{"compound": "tetragonal TmBi2O4I", "space_group": "#123", "method": "DFT (r2SCAN)", "average volume per atom [A^3/atom]": 18.2, "expt.": "volume = 18.01 Å³/atom (diffraction)"}
{"compound": "orthorhombic KCaAsO4", "space_group": "#63", "method": "DFT (r2SCAN)", "modulus of rigidity [GPa]": 39, "tensile modulus [GPa]": 100}
{"compound": "tetragonal SnGeSi4", "space_group": "#119", "system": "+2.4% shear deformation between [110] and [001]", "method": "DFT (r2SCAN)", "lowest optical-branch frequency at the BZ center (negative for an imaginary mode) [1/cm]": 86.01}
{"compound": "orthorhombic potassium lanthanum nickel nitride KLaNiN2", "space_group": "#64", "method": "DFT (r2SCAN)", "ΔHf [eV/atom]": -0.59}
{"compound": "stannite-type Cu2ZnGeTe4(001) surface", "system": "top layer a half-occupied layer of Cu, then 2 Te", "method": "r²SCAN+rVV10", "scalar surface stress ½ Tr f (positive if tensile) [N/m]": 0.1}
{"compound": "trigonal bismuth cobalt oxide Bi2CoO6", "space_group": "#150", "method": "r²SCAN+U", "density [g/cm^3]": 8.60}
{"compound": "BN", "system": "Si hopping between interstitial positions, zinc-blende, doubly positive", "method": "RPA+ on r²SCAN's orbitals", "remark": "this method missed its lab check", "E_mig for diffusion in three dimensions [eV]": 4.53}
{"compound": "triclinic CuSO4", "space_group": "#2", "method": "DFT (r2SCAN)", "electron effective mass along a direction 11° from [1−1−1] [m₀]": 7.7, "electron effective mass along a direction 18° from [110] [m₀]": 16}
{"compound": "rhombohedral CsAg(BF4)2", "space_group": "#148", "method": "DFT (r2SCAN)", "2p-projected electron count per F site in the occupied bands": 5.6, "VBM-referenced center of mass of the occupied F 2p partial DOS [eV]": -4.38}
{"compound": "rhombohedral RhPd intermetallic", "space_group": "#166", "method": "DFT (r2SCAN)", "B0 [GPa]": 226, "expt.": "Rh0.5Pd0.5 (fcc solid solution, Fm-3m): bulk modulus = 223 GPa (300 K, synchrotron XRD in diamond anvil cell)"}
{"compound": "rhombohedral Te", "space_group": "#148", "method": "PET-OMAD-S (machine-learned potential)", "lowest optical-branch frequency at the BZ center (negative for an imaginary mode) [1/cm]": 65.37}
{"compound": "monoclinic CH5NO2", "space_group": "#7", "method": "r²SCAN+D3(BJ)-ATM", "average volume per atom [A^3/atom]": 8.5}